Simulation summary

| compound | symmetry | case | theory | remark | average volume per atom [Å³/atom] | experiment |
|---|---|---|---|---|---|---|
| InAl3Sb4 | P3m1 | +1% biaxial strain in the (11-20) plane | HSE06 | - | 31.1 | - |
| tetragonal As1 Ga2 P1 | P-4m2 | 4/4 superlattice | r2SCAN | - | 21.5 | - |
| monoclinic Al3 As2 Cd3 Sb1 Se3 | Cm | - | r²SCAN-L | - | 26.7 | - |
| Mo2GaC MAX phase | P63/mmc | -2% uniaxial strain along [1-100] | HSE06 | - | 12.9 | - |
| tetragonal Co1 Sc2 | I4/mcm | - | B3LYP | - | 19.5 | volume 19.04 Å³/atom (diffraction) |
| tetragonal Ac2 O2 Sn1 | I4/mmm | - | r²SCAN+rVV10 | - | 25.9 | - |
| SrYCoO4 | Cmcm | - | r²SCAN+U | - | 11.9 | - |
| cubic H4 Li1 Pd3 | Pm-3m | - | r2SCAN | - | 8.2 | - |
| triclinic B4 Cr2 H3 Li2 O12 | P1 | - | r²SCANh | - | 7.2 | - |
| trigonal O6 S2 Sn1 | P-3m1 | - | SevenNet-l3i5+D3(BJ) (machine-learned potential) | - | 14.7 | - |
| tetragonal Ce2 In8 Pd1 | P4/mmm | - | PBEsol | - | 23.7 | - |
| Ge4Se5S | C2/m | - | MACE-MPA-0 (machine-learned potential) | doubtful: it relaxed to a cell whose proportions differ from the given one's by over 8% | 23.8 | - |
| tetragonal Cu2 Ga1 Ni6 | P42/mnm | - | r2SCAN | - | 10.9 | - |
| rhombohedral Al2 Eu1 Pt1 | R-3m | - | MACE-MPA-0 (machine-learned potential) | - | 22.0 | - |
| hexagonal Hg1 O1 | P63mc | - | r2SCAN | - | 17.1 | Hg1 O1 (Imm2): volume 16.13 Å³/atom (diffraction) |
| Ti4IrPd3 | P4/mmm | - | r2SCAN | - | 15.3 | - |
| monoclinic Al1 O5 Sb1 Sr1 | C2/c | - | r2SCAN | - | 13.1 | - |
| MoP | P-6m2 | -2% biaxial strain in the (11-20) plane | PBEsol | - | 13.8 | unstrained MoP (P-6m2): volume 14.35 Å³/atom (diffraction) |
| tetragonal Ga1 Mo1 Rh6 | P4/mmm | - | HSE06 | - | 13.7 | - |
| monoclinic Ca2 Cd1 Cl8 Pb1 | P2/m | - | r²SCAN+rVV10 | - | 27.6 | - |
| tetragonal Bi2 Ge1 Hg1 | I-42d | - | r2SCAN | - | 35.1 | - |
| cubic In1 Ir7 | Fm-3m | - | SCAN | - | 14.2 | - |
| C14 ScMn2 | P63/mmc | - | LDA | - | 12.9 | - |
| trigonal Hf3 P4 Ti1 | P3m1 | P = 5 GPa | r2SCAN | - | 16.8 | - |
| tetragonal Fe2 Ge2 Y1 | I4/mmm | - | r²SCAN+rVV10 | - | 16.5 | - |
| rhombohedral Al4C3 | - | - | r2SCAN | - | 11.5 | volume 11.42 Å³/atom (diffraction) |
| tetragonal Ca2 Cs3 I7 | I4/mmm | - | r²SCAN+rVV10 | - | 47.9 | - |
| Ga0.875Mo0.125N | P63mc | random solid solution | r2SCAN | - | 11.7 | - |
| Sr3TiRuO7 | I4mm | - | r2SCAN | - | 13.0 | - |
| cubic Al12 Ni1 | Im-3 | - | r2SCAN | - | 15.9 | - |
| C15 CaPd2 | Fd-3m | - | r2SCAN | - | 18.8 | - |
| orthorhombic Ca1 Co1 Ge1 | Pnma | P = 6 GPa | r²SCAN+rVV10 | - | 16.1 | - |